Calculated properties

crystal	symmetry	system	method	result	lab value
cubic Laves phase YCo2	Fd-3m, #227	double counting: fixed, kelvin: 600	PBEsol+DMFT at 600 K with a fixed double counting, paramagnetic	paramagnetic DMFT band gap 0.0 eV; DFT+DMFT mass enhancement factor 1.7; DMFT-calculated electronic heat capacity coefficient per f.u. 14.4 mJ/(mol K²); largest long-lived local moment along one axis in paramagnetic DMFT 0.4 μB; highest DMFT-calculated instantaneous local moment along the quantization axis 1.51 μB	YCo2 (Fd-3m): band gap = 0 eV (a metal, no gap), Sommerfeld coefficient = 36.3 mJ/(mol K²)
zinc-blende ZnSe	F-43m	-	GGA-PBEsol	mean linear expansion coefficient α at 300 K 7.147 10⁻⁶/K; mode-averaged Grüneisen parameter at T = 300 K 0.800; Cp at 300 K 47.54 J/(mol K); standard entropy at 298.15 K 72.52 J/(mol K)	linear thermal expansion coefficient = 7 10⁻⁶/K (cubic), Grüneisen parameter = 0.75 (high-temperature value, thermal expansion), heat capacity = 49 J/(mol K) (sphalerite), standard entropy = 71.94 J/(mol K) (α, 298.15 K)
KTi4C2O3	P63/mmc, #194	element: K	PBEsol, harmonic	ratio of upper to lower edge frequency of the lowest phonon band gap (PBEsol, 1 if no gap) 1.04; E_ZPE from PBEsol phonons 69.7 meV atom⁻¹; PBEsol vibrational entropy S_vib at 298 K 164 J/(mol K); constant-volume heat capacity at 298 K (PBEsol, harmonic approximation) 188 J/(mol K); PBEsol potassium phonon band center 180 cm-1; single-axis r.m.s. vibration amplitude of potassium at 298 K calculated with the PBEsol functional 0.085 Å	-
W2Te3O15	R-3c, #167	element: Te	r²SCAN, harmonic, at constant volume	harmonic heat capacity at 298 K by r2SCAN 358 J/(mol K)	-